Simulation summary

Q: What does PBE give for Pt (Fm-3m)?
A: The average linear thermal expansion coefficient at room temperature is 9.535 ppm/°C, the Grüneisen coefficient at a temperature of 300 K is 2.639, the constant-pressure heat capacity (Cp) at room temperature is 26.04 J/(mol K) and the 298.15 K entropy is 42.55 J/(mol K).
Experimentally, it has a linear thermal expansion coefficient of 9 10⁻⁶/K (face-centered cubic), a Grüneisen parameter of 2.54 (derived from expansion, compressibility and heat capacity), a heat capacity of 25.9 J/(mol K) (fcc, 298 K) and a standard entropy of 10 cal/(mol K) (fcc).

Task: estimate the PET-OMAD-S (machine-learned potential) result for B1 LiF.
Answer: average linear thermal expansion coefficient at room temperature 33.31 ppm/°C, Grüneisen coefficient at a temperature of 300 K 1.881, constant-pressure heat capacity (Cp) at room temperature 42.98 J/(mol K) and 298.15 K entropy 36.14 J/(mol K)
Experiment gives it a linear thermal expansion coefficient of 32.9 10⁻⁶/K (283 K), a Grüneisen parameter of 1.58 (NaCl structure, high-temperature limit), a heat capacity of 41.9 J/(mol K) (rock-salt, 298 K) and a standard entropy of 35.65 J/(mol K) (298.15 K).

Q: What does PBEsol give for B2 YIr (#221)?
A: The average linear thermal expansion coefficient at room temperature is 8.152 ppm/°C, the Grüneisen coefficient at a temperature of 300 K is 1.693, the constant-pressure heat capacity (Cp) at room temperature is 49.32 J/(mol K) and the 298.15 K entropy is 79.18 J/(mol K).

Q: What does LDA give for diamond-cubic Ge?
A: The average linear thermal expansion coefficient at room temperature is 5.608 ppm/°C, the Grüneisen coefficient at a temperature of 300 K is 0.703, the constant-pressure heat capacity (Cp) at room temperature is 23.14 J/(mol K) and the 298.15 K entropy is 31.99 J/(mol K).
As measured, it has a linear thermal expansion coefficient of 5.7 10⁻⁶/K (cubic), a Grüneisen parameter of 0.8 (thermal Grüneisen parameter), a heat capacity of 22.5 J/(mol K) (diamond, 300 K) and a standard entropy of 31.1 J/(mol K) (298.15 K, evaluated compilation).

Task: estimate the PET-OMAD-S (machine-learned potential) result for Na4I3Br (Pm-3m).
Answer: average linear thermal expansion coefficient at room temperature 51.10 ppm/°C, Grüneisen coefficient at a temperature of 300 K 2.017, constant-pressure heat capacity (Cp) at room temperature 213.92 J/(mol K) and 298.15 K entropy 392.64 J/(mol K)

Q: What does PBEsol give for LiZnP (#216)?
A: The average linear thermal expansion coefficient at room temperature is 14.90 ppm/°C, the Grüneisen coefficient at a temperature of 300 K is 1.336, the constant-pressure heat capacity (Cp) at room temperature is 66.09 J/(mol K) and the 298.15 K entropy is 73.50 J/(mol K).

Q: What does PET-OMAD-S (machine-learned potential) give for AlB2-type ZrB2?
A: The average linear thermal expansion coefficient at room temperature is 6.003 ppm/°C, the Grüneisen coefficient at a temperature of 300 K is 1.447, the constant-pressure heat capacity (Cp) at room temperature is 50.28 J/(mol K) and the 298.15 K entropy is 38.43 J/(mol K).
In the lab, it shows a linear thermal expansion coefficient of 6.83 10⁻⁶/K (C32), a heat capacity of 48.24 J/(mol K) (298.15 K, adiabatic calorimetry) and a standard entropy of 35.9 J/(mol K) (298 K).

Task: estimate the PET-OMAD-S (machine-learned potential) result for NaCl-type SnSe.
Answer: average linear thermal expansion coefficient at room temperature 22.61 ppm/°C, Grüneisen coefficient at a temperature of 300 K 2.384, constant-pressure heat capacity (Cp) at room temperature 51.44 J/(mol K) and 298.15 K entropy 96.68 J/(mol K)
In experiments on SnSe (Pnma), the standard entropy is 86.2 J/(mol K) (298 K). In experiments on SnSe (α, Pnma), the heat capacity is 51.9 J/(mol K) (298.15 K, assessed from calorimetry).

Q: What does PBE give for bcc K (remark: doubtful)?
A: The average linear thermal expansion coefficient at room temperature is 53.71 ppm/°C, the Grüneisen coefficient at a temperature of 300 K is 1.093, the constant-pressure heat capacity (Cp) at room temperature is 26.67 J/(mol K) and the 298.15 K entropy is 61.98 J/(mol K).
As measured, it has a linear thermal expansion coefficient of 83 10⁻⁶/K (bcc, 293 K), a Grüneisen parameter of 1.34 (bcc), a heat capacity of 29.6 J/(mol K) (bcc, 293 K) and a standard entropy of 64.67 J/(mol K) (bcc, 298.15 K).

Task: estimate the PET-OMAD-S (machine-learned potential) result for Pb (Fm-3m) (at 2 GPa).
Answer: average linear thermal expansion coefficient at room temperature 26.89 ppm/°C, Grüneisen coefficient at a temperature of 300 K 2.764, constant-pressure heat capacity (Cp) at room temperature 26.47 J/(mol K) and 298.15 K entropy 62.02 J/(mol K)
When Pb (Fm-3m) at ambient pressure is measured, the Grüneisen parameter is 2.74. When Pb (cubic, Fm-3m) at ambient pressure is measured, the standard entropy is 64.81 J/(mol K) (298 K). When Pb (face-centered cubic, Fm-3m) at ambient pressure is measured, the heat capacity is 26.9 J/(mol K). When Pb (fcc, Fm-3m) at ambient pressure is measured, the linear thermal expansion coefficient is 28.9 10⁻⁶/K (298 K).

Q: What does PBEsol give for Si4GeC3 (#215)?
A: The average linear thermal expansion coefficient at room temperature is 3.095 ppm/°C, the Grüneisen coefficient at a temperature of 300 K is 0.666, the constant-pressure heat capacity (Cp) at room temperature is 136.96 J/(mol K) and the 298.15 K entropy is 110.64 J/(mol K).

Task: estimate the PET-OMAD-S (machine-learned potential) result for Ti3NbH8 (#221).
Answer: average linear thermal expansion coefficient at room temperature 3.180 ppm/°C, Grüneisen coefficient at a temperature of 300 K 0.625, constant-pressure heat capacity (Cp) at room temperature 112.68 J/(mol K) and 298.15 K entropy 124.3 J/(mol K)

Q: What does PBEsol give for CrW (Pm-3m)?
A: The average linear thermal expansion coefficient at room temperature is 5.211 ppm/°C, the Grüneisen coefficient at a temperature of 300 K is 1.672, the constant-pressure heat capacity (Cp) at room temperature is 46.46 J/(mol K) and the 298.15 K entropy is 54.84 J/(mol K).

Q: What does PBEsol give for rock-salt CsCl (#225)?
A: The average linear thermal expansion coefficient at room temperature is 36.18 ppm/°C, the Grüneisen coefficient at a temperature of 300 K is 1.622, the constant-pressure heat capacity (Cp) at room temperature is 51.80 J/(mol K) and the 298.15 K entropy is 104.60 J/(mol K).
Measurements on CsCl (CsCl structure, Pm-3m) find a linear thermal expansion coefficient of 45.6 10⁻⁶/K (270 K, optical interference). Measurements on CsCl (Pm-3m) find a Grüneisen parameter of 1.97 (at normal volume (V/V0 = 1)) and a standard entropy of 101 J/(mol K) (298.15 K, evaluated compilation). Measurements on CsCl (bcc, Pm-3m) find a heat capacity of 52.5 J/(mol K) (298 K).

Q: What does PET-OMAD-S (machine-learned potential) give for InSb-I?
A: The average linear thermal expansion coefficient at room temperature is 0.301 ppm/°C, the Grüneisen coefficient at a temperature of 300 K is 0.036, the constant-pressure heat capacity (Cp) at room temperature is 48.34 J/(mol K) and the 298.15 K entropy is 87.60 J/(mol K).
In the lab, InSb (F-43m) shows a linear thermal expansion coefficient of 5.37 10⁻⁶/K (295 K), a Grüneisen parameter of 0.56 (high-temperature value, thermal expansion), a heat capacity of 49.5 J/(mol K) (298.15 K) and a standard entropy of 86.2 J/(mol K) (298.15 K).

Task: estimate the PBEsol result for B1 PbTe (at 1 gigapascals).
Answer: average linear thermal expansion coefficient at room temperature 15.52 ppm/°C, Grüneisen coefficient at a temperature of 300 K 1.847, constant-pressure heat capacity (Cp) at room temperature 50.58 J/(mol K) and 298.15 K entropy 106.46 J/(mol K)
In experiments on PbTe (Fm-3m) at ambient pressure, the linear thermal expansion coefficient is 19.8 10⁻⁶/K (300 K) and the standard entropy is 110 J/(mol K) (298.15 K, evaluated compilation). In experiments on PbTe (rocksalt, Fm-3m) at ambient pressure, the Grüneisen parameter is 2.03 (temperature-independent value, diffraction) and the heat capacity is 50.2 J/(mol K) (300 K).

Task: estimate the PBEsol result for ordered KI0.75Br0.25 (#221).
Answer: average linear thermal expansion coefficient at room temperature 44.87 ppm/°C, Grüneisen coefficient at a temperature of 300 K 1.739, constant-pressure heat capacity (Cp) at room temperature 52.70 J/(mol K) and 298.15 K entropy 106.02 J/(mol K)

Task: estimate the PBEsol result for Cr (#229).
Answer: average linear thermal expansion coefficient at room temperature 6.320 ppm/°C, Grüneisen coefficient at a temperature of 300 K 1.615, constant-pressure heat capacity (Cp) at room temperature 22.55 J/(mol K) and 298.15 K entropy 22.10 J/(mol K)
Measurements on Cr (Im-3m) find a linear thermal expansion coefficient of 6.12 10⁻⁶/K (293 K), a Grüneisen parameter of 0.94 (bcc), a heat capacity of 23.4 J/(mol K) (298.15 K, evaluated compilation) and a standard entropy of 23.8 J/(mol K) (298.15 K, evaluated compilation).

Task: estimate the PET-OMAD-S (machine-learned potential) result for NaH (Fm-3m) (remark: doubtful).
Answer: average linear thermal expansion coefficient at room temperature 46.16 ppm/°C, Grüneisen coefficient at a temperature of 300 K 1.458, constant-pressure heat capacity (Cp) at room temperature 36.68 J/(mol K) and 298.15 K entropy 39.26 J/(mol K)
In the lab, it shows a linear thermal expansion coefficient of 64 10⁻⁶/K (295 K, quoted from Handbook of Physical Quantities), a heat capacity of 36.39 J/(mol K) (298 K) and a standard entropy of 40 J/(mol K) (298.15 K, evaluated compilation).

Task: estimate the PBEsol result for LuTiN2 (#123).
Answer: average linear thermal expansion coefficient at room temperature 10.33 ppm/°C, Grüneisen coefficient at a temperature of 300 K 2.371, constant-pressure heat capacity (Cp) at room temperature 82.12 J/(mol K) and 298.15 K entropy 82.20 J/(mol K)

Q: What does PET-OMAD-S (machine-learned potential) give for ordered Mo0.75W0.25 (#225)?
A: The average linear thermal expansion coefficient at room temperature is 5.321 ppm/°C, the Grüneisen coefficient at a temperature of 300 K is 1.708, the constant-pressure heat capacity (Cp) at room temperature is 23.54 J/(mol K) and the 298.15 K entropy is 30.09 J/(mol K).

Task: estimate the PBEsol result for rock-salt KBr.
Answer: average linear thermal expansion coefficient at room temperature 39.66 ppm/°C, Grüneisen coefficient at a temperature of 300 K 1.598, constant-pressure heat capacity (Cp) at room temperature 51.84 J/(mol K) and 298.15 K entropy 96.30 J/(mol K)
In experiments on it, the linear thermal expansion coefficient is 43 10⁻⁶/K (cubic, single crystal), the Grüneisen parameter is 1.49 (high-temperature limit, thermal expansion data), the heat capacity is 52.3 J/(mol K) (298 K) and the standard entropy is 23.05 cal/(mol K) (298.16 K).

Task: estimate the PBEsol result for perovskite KMgF3 (#221).
Answer: average linear thermal expansion coefficient at room temperature 18.37 ppm/°C, Grüneisen coefficient at a temperature of 300 K 1.452, constant-pressure heat capacity (Cp) at room temperature 110.35 J/(mol K) and 298.15 K entropy 122.35 J/(mol K)
In the lab, KMgF3 (Pm-3m) shows a Grüneisen parameter of 1.6.

Task: estimate the PBEsol result for ordered BaTe0.75Se0.25 (#221).
Answer: average linear thermal expansion coefficient at room temperature 15.85 ppm/°C, Grüneisen coefficient at a temperature of 300 K 1.575, constant-pressure heat capacity (Cp) at room temperature 50.28 J/(mol K) and 298.15 K entropy 99.24 J/(mol K)

Task: estimate the PBEsol result for YAg (#166).
Answer: average linear thermal expansion coefficient at room temperature 12.80 ppm/°C, Grüneisen coefficient at a temperature of 300 K 1.617, constant-pressure heat capacity (Cp) at room temperature 50.82 J/(mol K) and 298.15 K entropy 94.64 J/(mol K)

Task: estimate the PET-OMAD-S (machine-learned potential) result for zinc-blende GaAs (#216).
Answer: average linear thermal expansion coefficient at room temperature 6.406 ppm/°C, Grüneisen coefficient at a temperature of 300 K 0.716, constant-pressure heat capacity (Cp) at room temperature 46.88 J/(mol K) and 298.15 K entropy 67.52 J/(mol K)
Experimentally, GaAs (F-43m) has a linear thermal expansion coefficient of 6 10⁻⁶/K (zincblende), a Grüneisen parameter of 0.75 (high-temperature value, thermal expansion), a heat capacity of 50.6 J/(mol K) (zincblende, 300 K) and a standard entropy of 64.2 J/(mol K) (298.15 K, evaluated compilation).

Task: estimate the PET-OMAD-S (machine-learned potential) result for antifluorite Mg2Sn (Fm-3m).
Answer: average linear thermal expansion coefficient at room temperature 17.34 ppm/°C, Grüneisen coefficient at a temperature of 300 K 1.438, constant-pressure heat capacity (Cp) at room temperature 72.57 J/(mol K) and 298.15 K entropy 108.21 J/(mol K)
In experiments on Mg2Sn (Fm-3m), the linear thermal expansion coefficient is 16 10⁻⁶/K (300 K), the Grüneisen parameter is 1.27 (high-temperature value, thermal expansion), the heat capacity is 72.5 J/(mol K) (300 K) and the standard entropy is 101.5 J/(mol K) (298 K).

Q: What does PBEsol give for rock-salt NaI?
A: The average linear thermal expansion coefficient at room temperature is 42.46 ppm/°C, the Grüneisen coefficient at a temperature of 300 K is 1.759, the constant-pressure heat capacity (Cp) at room temperature is 52.24 J/(mol K) and the 298.15 K entropy is 97.80 J/(mol K).
Experiment gives it a linear thermal expansion coefficient of 45.5 10⁻⁶/K (NaCl structure, 290 K, optical interference), a Grüneisen parameter of 1.66 (NaCl structure, 298 K, thermodynamic), a heat capacity of 52.09 J/(mol K) (298 K) and a standard entropy of 98.5 J/(mol K) (298 K).

Task: estimate the PET-OMAD-S (machine-learned potential) result for rock-salt KCl (#225).
Answer: average linear thermal expansion coefficient at room temperature 39.91 ppm/°C, Grüneisen coefficient at a temperature of 300 K 1.623, constant-pressure heat capacity (Cp) at room temperature 51.46 J/(mol K) and 298.15 K entropy 84.16 J/(mol K)
As measured, it has a linear thermal expansion coefficient of 36 10⁻⁶/K (293 to 333 K), a Grüneisen parameter of 1.54 (298 K, from expansion), a heat capacity of 12.31 cal/(mol K) (298 K) and a standard entropy of 82.59 J/(mol K) (sylvite, 298 K).

Q: What does PET-OMAD-S (machine-learned potential) give for CaF2 (#225)?
A: The average linear thermal expansion coefficient at room temperature is 19.06 ppm/°C, the Grüneisen coefficient at a temperature of 300 K is 1.740, the constant-pressure heat capacity (Cp) at room temperature is 67.77 J/(mol K) and the 298.15 K entropy is 69.06 J/(mol K).
When it is measured, the linear thermal expansion coefficient is 18.9 10⁻⁶/K (fluorite), the Grüneisen parameter is 1.83, the heat capacity is 67.03 J/(mol K) (fluorite, 298 K) and the standard entropy is 68.87 J/(mol K) (fluorite, 298.15 K).

Task: estimate the PET-OMAD-S (machine-learned potential) result for ordered CaSe0.25S0.75 (#221).
Answer: average linear thermal expansion coefficient at room temperature 15.16 ppm/°C, Grüneisen coefficient at a temperature of 300 K 1.562, constant-pressure heat capacity (Cp) at room temperature 47.56 J/(mol K) and 298.15 K entropy 60.30 J/(mol K)

Q: What does PET-OMAD-S (machine-learned potential) give for cubic TiC?
A: The average linear thermal expansion coefficient at room temperature is 4.186 ppm/°C, the Grüneisen coefficient at a temperature of 300 K is 1.188, the constant-pressure heat capacity (Cp) at room temperature is 35.02 J/(mol K) and the 298.15 K entropy is 25.94 J/(mol K).
In experiments on it, the linear thermal expansion coefficient is 7.4 10⁻⁶/K (fcc), the heat capacity is 8.08 cal/(mol K) (298.15 K, low-temperature calorimetry) and the standard entropy is 24.23 J/(mol K) (298 K).